Calculated properties

Calculations on scheelite-type calcium molybdate (I4₁/a, #88) with DFT (PBEsol) yield a computed Eg (direct) of 3.376 eV. When it is measured, the band gap is 4.5 eV (tetragonal scheelite, single crystal, optical absorption).

Calculations on the (110) surface of L21 HfNi₂Al (6.4 Å film) with WC (remark: doubtful: it includes the strain energy of another functional's geometry) yield a surface energy σ of 2.14 J/m^2.

Calculations on molybdenum dioxide (R3m, #160) with r2SCAN+rVV10 yield a magnetic moment of 0.00 μB per atom.

With r2SCAN with HSE06 band edges, we obtain for a H interstitial (Hᵢ) in Mg₂InSbN₄ (Pmn2₁, #31) (in the growth that favours it most) a defect formation energy of the +1 charge state for EF at the valence band edge of -0.79 eV and a defect formation energy of the 0 charge state for EF at the valence band edge of 1.43 eV.

Calculations on Cu₅Ge (R32, #155) with PET-OMat-S (machine-learned potential) yield a lowest Γ-point phonon frequency excluding acoustic modes (imaginary reported as negative) of 99.95 cm⁻¹.

Calculations on CaIr2GaGe (P4/nmm) with DFT (r2SCAN) yield a ρλ along the worst axis of 23.2 ×10⁻¹⁶ Ω m².

With WC, we obtain for Mg₂Zn₃S₄Se (Imm2, #44) a mean atomic volume of 21.6 Å³ per atom.

Calculations on LaPdCd (P-62m) with DFT (r2SCAN) yield a reflectance at 450 nm of 41 %, a reflectance at 550 nm of 55 %, a reflectance at 633 nm of 62 % and a reflectance at 650 nm of 62 %.

Calculations on Zr2Co (I4/mcm) with DFT (r2SCAN) yield a vibrational Helmholtz energy A_vib at 50 K of 26 meV per atom, a vibrational Helmholtz energy A_vib at 100 K of 22 meV per atom, a vibrational Helmholtz energy A_vib at 200 K of 2 meV per atom, a vibrational Helmholtz energy A_vib at 298 K of -30 meV per atom, a vibrational Helmholtz energy A_vib at 600 K of -171 meV per atom and a vibrational Helmholtz energy A_vib at 1000 K of -418 meV per atom.

With HISS, we obtain for a (101) film of Pd2AgCu3 (about 8 Å thick ({310} on the underlying cubic axes), with Au for the outermost Cu) a near-Fermi-level density of states (DOS, window half-width ≈ 0.2 eV) of 0.180 states/eV per atom.

With r2SCAN+rVV10, we obtain for AgPtTe₄ (C2/m, #12) an interband imaginary permittivity ε″ at 0.5 eV of 81, an interband imaginary permittivity ε″ at 0.75 eV of 60, an interband imaginary permittivity ε″ at 1 eV of 52, an interband imaginary permittivity ε″ at 1.25 eV of 51, an interband imaginary permittivity ε″ at 1.5 eV of 41 and an interband imaginary permittivity ε″ at 2 eV of 21.

Calculations on Ca₅Pd₆Ge₆ (Im3̄m, #229) with DFT (r2SCAN) yield a magnitude of CQ(Ge) of 1.29 MHz and a highest Ge NQR frequency of 0.214 MHz.

Calculations on a Ti₂AlC(0001) (P6₃/mmc) contact to RbCl(110) (Fm3̄m) with r2SCAN+rVV10 with HSE06 band edges (remark: this method failed a lab check: a barrier's change between two metals on one substrate) yield a Schottky barrier to the conduction band of 0.57 eV and a Schottky barrier to the valence band of 5.72 eV.

With r2SCAN shifted to the HSE06 gap, we obtain for RbSr₂SbO₅ (Immm, #71) a direct absorption edge (α = 1 μm⁻¹) of 4.99 eV, a computed absorption threshold measured from the band-gap energy of 0.74 eV, a direct absorption edge (α = 10 μm⁻¹) of 5.62 eV, a 589 nm absorption coefficient due to k-conserving transitions of 0.00 per μm and an ideal solar cell efficiency for a 0.5 μm thick absorber with direct absorption only of 0.0 %.

With DFT (r2SCAN), we obtain for RhIr₂Pt (R3m, #160) a reflectance at 450 nm of 76 %, a reflectance at 550 nm of 78 %, a reflectance at 633 nm of 79 % and a reflectance at 650 nm of 79 %.

Calculations on Rb2MnTe2 (Ibam) with r2SCAN+rVV10 yield an isochoric specific heat capacity (298 K) of 0.254 J/(g K).